* Tl₂PtTiSe₄ (thallium platinum titanium selenide) (#140): r²SCAN+rVV10 atomic volume 25.7 Å³/atom
* NiAs-type CoSb (P63/mmc): r²SCAN largest local moment 0.72 μB, spontaneous magnetization 0.00 T, magnitude of the spin polarisation P at the Fermi energy 0.0 %, energy change from FM to the most stable non-FM ordering -14 meV per magnetic atom
* antiperovskite Na₃HSe: r²SCAN+rVV10 volumetric mass density 2.76 g/cm3, energy of cohesion 2.54 eV per atom
* Hf₂ZrC₂N (#156): PET-OMAD-S (machine-learned potential) (remark: without LO-TO splitting) maximum zone-center phonon frequency (no LO-TO splitting) 648 cm^-1
* CaIrO3-type Fe₂O₃: G0W0@HSE06 minimum direct quasiparticle gap within a single spin channel (G_0W_0, HSE06 starting point) 2.80 eV, CBM exchange splitting (G0W0, HSE06 starting point) 0.23 eV, QP energy gap Eg from HSE06-based G0W0 2.61 eV, VBM spin splitting (G0W0, HSE06 starting point) 0.38 eV [experimental value: Fe2O3 (hematite (alpha), R-3c): band gap 1.87 eV (powder, UV-visible diffuse reflectance spectroscopy)]
* CsKPtP2 (Cmcm): r²SCAN+rVV10 atomic volume 27.6 Å³/atom
* HfTi₂CN₂ (#156): PET-MAD-S 1.6 (machine-learned potential) atomic volume 10.5 Å³/atom
* intermetallic PdBi (#63): r²SCAN bulk modulus 101 GPa
* Nb6C3Te5 (P31m): GGA-PBE atomic volume 22.2 Å³/atom
* intermetallic NiRhIr₆ (#225): r²SCAN formation energy from the elements 0.02 eV per atom
* 1T-ZrS2 (P-3m1): G0W0@r²SCAN (with r²SCAN's spin-orbit coupling added) theoretical G0W0+SOC direct band gap 2.78 eV, theoretical difference between the direct and fundamental band gaps (G0W0+SOC) 0.63 eV
* Ag₅Au₃S₄ (silver gold sulfide) (#166), gap: HSE06, wavelength: 800, thickness: 500: r²SCAN with independent particles and HSE06's gap, where absorption reaches 1 per μm absorption onset (α = 1 μm⁻¹) 2.20 eV